Calculated properties

Tb(OH)2Cl [P21/m] was studied in r2SCAN (remark: 4f levels left out), where its distance to the convex hull equals 0.0 meV atom⁻¹ and its theoretical density equals 5.30 g/cm³.

Within optB86b-vdW, Ni12LaB6 [Cmc21] is found to have a formation energy per atom of -0.41 eV atom⁻¹.

Within r2SCAN, the (001) surface of Sr2CaTeO6 [P21/c] is found to have a surface energy per unit area of 1.24 J m-2.

Within r2SCAN, hole self-trapping in cubic calcium fluoride is found to have a trapping energy of 1.76 eV, a trap level above the valence band edge of 4.65 eV, a lattice deformation energy of 2.89 eV and an activation energy for hopping of 0.17 eV.

Within r2SCAN+rVV10, orthorhombic SrNbO3(010) with a hexagonal Dy(10-10) overlayer is found to have a work per unit area to separate the interface into two free surfaces of 2.46 J m-2, a d_min (film–substrate) of 2.16 angstrom and a contact potential of 1.45 eV.

Within r2SCAN+rVV10, Ba4PbSeBr2 [P2/m] is found to have a nearest-neighbour Ba–Se distance of 3.32 angstrom, a nearest-neighbour Ba–Pb distance of 3.34 angstrom and a nearest-neighbour Ba–Br distance of 3.45 angstrom.

Within r2SCAN, Ni5Co4Mo3 [P4/mmm] (under uniaxial strain of -2.25% in the [110] direction) is found to have an average transverse strain of 0.717 %.

Within r2SCAN, Ca3Cu6P5 [Pmmn] is found to have a formation energy per atom of -0.67 eV atom⁻¹.

Within r2SCAN, AgSrAs [P63/mmc] (300 K) is found to have a κ_L along a in a single 100 nm grain of 2.1 W/m·K, a grain-interior phonon thermal conductivity parallel to b at 100 nm grain size of 2.1 W/m·K and an intragranular κ_lat along the c axis (grain size 100 nm) of 1.5 W/m·K.

Within r2SCAN, CoIrRuNb [Pmmm] is found to have a mean atomic volume of 13.8 Å³ per atom.

La on Sr's site in Sr2ZnBiP [P21/m] (site 2e at 0.23 0.25 0.97, in the growth that favours it most) was studied in r2SCAN+rVV10 with HSE06 band edges, where its defect formation enthalpy with the Fermi energy at midgap equals 0.65 eV.

Ag2BeSnTe4 [I-42m] was studied in HSE06+SOC, where its minimum electron effective mass m*_e,min over all directions equals 0.19 m_e, its conduction-band effective mass along the heaviest axis equals 0.53 m_e, its electron density-of-states effective mass equals 0.44 m_e and its effective conduction band density of states (300 K) equals 7.4e+18 per cm³.

Within r2SCAN, LiCm2IrO6 [P21/c] is found to have a heat of formation with spin-orbit effects included of -2.462 eV atom⁻¹.

Within r2SCAN+rVV10, Ba5P2O [Pnma] is found to have a formation energy per atom of -1.45 eV atom⁻¹.

α-CsCl [Pm-3m] was studied in r2SCAN+rVV10, where its single-axis rms displacement u_rms (Cs, 0 K) equals 0.049 angstrom and its single-axis rms displacement u_rms (Cl, 0 K) equals 0.066 angstrom.

Within r2SCAN, Sr3Rh2Cu [R-3c] is found to have a bulk modulus B_0 of 49 GPa.

BiZnNbO6 [P-421m] was studied in HSE06, where its calculated min. direct gap equals 1.58 eV and its calculated E_gap with SO coupling equals 1.63 eV.

Al2Zn3S5Se [R3] (-1.5% biaxial (0001) strain at constant perpendicular cell length) was studied in r2SCAN, where its lowest Γ-point phonon frequency excluding acoustic modes (imaginary reported as negative) equals 78.56 cm-1, its average high-frequency dielectric constant equals 5.142, its mean long-wavelength refractive index equals 2.268 and its double refraction (n_e − n_o) equals 0.027.

Within r2SCAN, ScCoSb [P63mc] is found to have a Fermi-level DOS including spin-orbit effects of 0.40 per eV per atom.

Experimentally, Hg6Cs2S7 (P42nm) has a = 14.063, c = 4.189 Å (215 K, diffraction). Hg6Cs2S7 [P42nm] was studied in r2SCAN+D4, where its unit-cell parameter a equals 14.069 angstrom and its lattice parameter c equals 4.188 angstrom.

Within r2SCAN+U, VCrO3 [R3c] (300 K) is found to have a lattice heat conductivity of 29 W/m·K, an isotopically pure κ_ph of 29 W/m·K, a lattice thermal conductivity of a polycrystal with 100 nm grains of 16 W/m·K, a phonon thermal diffusivity D_ph of 9.5 mm²/s, a constant-volume heat capacity of 3.06 MJ/(m³ K) and a heat-capacity-weighted mean anharmonic linewidth relative to frequency (%) of 0.74.

the Cr4InAgSe8(100) surface [F-43m] was studied in r2SCAN, where its surface energy per unit area equals 0.52 J m-2.

Within r2SCAN, GaCd2CuTe4 [I-42m] (gap: own, wavelength: 589, thickness: 500) is found to have a calculated optical absorption edge minus bandgap of 0.03 eV, a calculated Kane energy E_P of the lowest direct interband transition of 9.00 eV, a real refractive index (589 nm) of 3.48 and a birefringence at 589 nm of 0.114.

Within PBEsol, gamma-germanium nitride [Fd-3m] is found to have a lowest Γ-point phonon frequency excluding acoustic modes (imaginary reported as negative) of 150.2 cm-1, an isotropic average of the lattice thermal conductivity tensor at room temperature of 48.12 W/m·K and a Tr(κ_L)/3 at room temperature with zero isotopic mass variance of 51.47 W/m·K.